Simulation summary

tin(II) sulfate (SnSO4) (P-1) | r2SCAN+rVV10 | incompressibility: 29 GPa
titanium(IV) carbide (TiC) (P-6m2), keeping the WC lattice | MACE-MPA-0 (machine-learned potential) | incompressibility: 281 GPa; vs experiment: unstrained TiC (Fm-3m): bulk modulus 240 GPa
orthorhombic disilver sulfate (Fddd) | r2SCAN meta-GGA | incompressibility: 69 GPa
Sr2RhNbO6 (R-3) | r2SCAN meta-GGA | incompressibility: 184 GPa